Calculated properties

amorphous Si36Ge28Te36
functional: r2SCAN with HSE06's shift
remark: a learned potential made the glass
refractive index at 1550 nm: 3.964

Ba₂Si₃O₈ (space group #4)
functional: r²SCAN
depth of the self-trapped hole's level: 2.63 eV
hole self-trapping energy: 1.18 eV

MoVY₂O₆ (space group #14)
functional: HSE
largest atomic moment: 1.60 μB
magnetisation: 0.00 T
lead of parallel spins over the best other order: -31 meV per magnetic atom

HgCdTe2 (space group P3m1), F on Te's site, site 1a at 0 0 0.37
functional: HSE
transition level above valence band (+1/0): 0.61 eV
transition level below conduction band (+1/0): 0.00 eV

PbS(110) on a Lu₂O₃(110) substrate
functional: r2SCAN+rVV10
work of separation: 0.82 J/m²
shortest distance across: 2.27 Å
interface dipole: 0.96 eV

SrCrP2O7 (space group P21/c)
functional: r2SCAN+U and PBEsol+U
strongest infrared line: 1103 cm-1
strongest infrared line's intensity: 798 km/mol
total infrared intensity: 7260 km/mol
highest polar longitudinal frequency: 1201 cm-1

YBiP₂O₈ (space group #119)
functional: r²SCAN
electron Frohlich coupling: 3.61
electron polaron binding: 229 meV
hole Frohlich coupling: 3.49
hole polaron binding: 222 meV

ThSbI (space group #59)
functional: optB86b-vdW
density: 6.58 g/cm³
energy above competing phases: 230 meV/atom

BeZnSe₂ (space group #115), at 600 K
functional: r²SCAN
lattice thermal conductivity (a): 11 W/(m K)
lattice thermal conductivity (b): 11 W/(m K)
lattice thermal conductivity (c): 8.1 W/(m K)

Ba2ZnAs2 (space group Ibam), at 300 K
functional: r2SCAN+rVV10
lattice thermal conductivity within one 100 nm grain (a): 1.2 W/(m K)
lattice thermal conductivity within one 100 nm grain (b): 0.91 W/(m K)
lattice thermal conductivity within one 100 nm grain (c): 1.6 W/(m K)

ScCa₄Te₅ (space group #139)
functional: r2SCAN+rVV10
states at the Fermi level per eV per atom of its element (Ca 3d): 0.14
states at the Fermi level per eV per atom of its element (Sc 3d): 1.78
states at the Fermi level per eV per atom of its element (Te 5s): 0.001
states at the Fermi level per eV per atom of its element (Te 5p): 0.028

Al₁₁MgLaO₁₉ (space group #186)
functional: r²SCAN
field gradient Vzz (La): -11.2 ×10²¹ V/m²
field gradient's asymmetry (La): 0.00
quadrupole coupling size (La): 55.6 MHz
highest NQR line (La): 11.9 MHz
field gradient Vzz (Mg): 0.42 ×10²¹ V/m²
field gradient's asymmetry (Mg): 0.00

CuScSi (space group #189), free carriers (electrons)
functional: HSE06 with spin–orbit coupling
Seebeck coefficient at 300 K (doping 1e+18 per cm³): -9 μV/K
Seebeck coefficient at 300 K (doping 1e+19 per cm³): -9 μV/K
Seebeck coefficient at 300 K (doping 1e+20 per cm³): -9 μV/K
Seebeck coefficient at 300 K (doping 1e+21 per cm³): -6 μV/K

K3(CO3)F (space group R-3c)
functional: r2SCAN shifted to the HSE06 gap
refractive index at long wavelengths: 1.50
electronic permittivity: 2.25
refractive index at 589 nm: 1.51
birefringence at long wavelengths: 0.082
birefringence at 589 nm: 0.087
Abbe number: 73

C₈H₁₀N₁₄O₄ (space group #2)
functional: HSE06+D3
volume: 10.0 Å³ per atom
measured: volume 9.96 Å³/atom (150 K, diffraction)

TaCuS₃ (space group #62)
functional: r2SCAN's bands fitted to HSE06's (with spin-orbit coupling)
band gap of the bands used, in HSE06 with spin-orbit coupling: 1.12 eV

OsYNa₂O₆ (space group #14)
functional: r²SCAN
nearest neighbours (Os–O): 1.87 Å
nearest neighbours (Y–O): 2.22 Å
nearest neighbours (Na–O): 2.38 Å

Bi₂Ca₂BaO₇ (space group #139)
functional: r²SCAN
permittivity at 633 nm (ε1): 2.7
permittivity at 633 nm (ε2): 0.65

PdBaF₆ (space group #166)
functional: r²SCAN
energy of formation: -2.61 eV per atom

15R-ZnS
functional: r²SCAN
mean Bader charge (Zn): 0.97 e
mean Bader charge (S): -0.97 e

C2/m NbSb2(001) on Cmc21 Bi2SiO5(100)
functional: r2SCAN+rVV10
shortest distance across: 1.85 Å
interface dipole: -0.03 eV

half-Heusler BiPdY, positive charge carriers (holes)
functional: r2SCAN with spin–orbit coupling
remark: The undoped crystal's own electrons and holes change the coefficient by 10 μV/K or more up to 10¹⁹ per cm³ at 300 K, up to 10²⁰ at 600 K and up to 10²⁰ at 900 K, and the second set's often at heavier doping and lower temperature too. Those values, of which some even have their sign reversed, hang on the gap, and on giving electrons and holes the same relaxation time. HSE06 gives these bands a gap of 0.12 eV
highest power factor over relaxation time (with a coefficient of at least 100 microvolt per K, 300 K): 3.4 ×10¹⁰ W/(m K² s)
highest power factor over relaxation time (with a coefficient of at least 100 microvolt per K, 600 K): 7.9 ×10¹⁰ W/(m K² s)

In3P2As (space group P-3m1)
functional: GFN1-xTB (tight binding)
remark: without LO-TO splitting
top optical phonon: 288 cm⁻¹

ReMoW₂S₈ (space group #44), Bi_W, 1 in 4
functional: r²SCAN
density of states within about 0.4 eV of the Fermi level: 0.365 states/eV per atom

MnCd₂Cs₃F₉ (space group #164)
functional: r2SCAN+U
distance to the next valence band of its spin: 0.08 eV

B19 AuTi martensite, -0.75% uniaxial strain along [010]
functional: PBEsol+DMFT
largest lasting moment of a d shell in the paramagnet: 0.577 μB
largest instantaneous moment of a d shell: 1.743 μB
mass enhancement of the quasiparticles: 1.616

Co (space group Fm-3m)
functional: r²SCAN
permittivity at 633 nm (ε1): -7.5
permittivity at 633 nm (ε2): 21

AlCuCsF₆ (space group #5)
functional: HSE
remark: without LO-TO splitting
top optical phonon: 618 cm⁻¹

La2O2(O2) (space group C2/m)
functional: r²SCAN
highest phonon frequency: 870 cm-1
mean phonon frequency: 288 cm-1
Debye temperature of the mean phonon frequency: 552 K
widest phonon gap: 338 cm-1
zero point energy: 53.6 meV/atom
isochoric specific heat at 298 K: 0.366 J/(g K)

AlNi₅Si (space group #123)
functional: r²SCAN
nearest neighbours (Ni–Si): 2.26 Å
nearest neighbours (Ni–Al): 2.50 Å
nearest neighbours (Ni–Ni): 2.50 Å

Cu₂LiSi (space group #225)
functional: GGA-PBEsol
resistivity at 300 K of a square wire 8 nm wide: 15.9 μΩ cm

Sc4AsSb2Bi (space group P2/m)
functional: r²SCAN
shortest distance from As to its first shell of neighbours: 2.820 Å
longest distance from As to its first shell of neighbours: 2.831 Å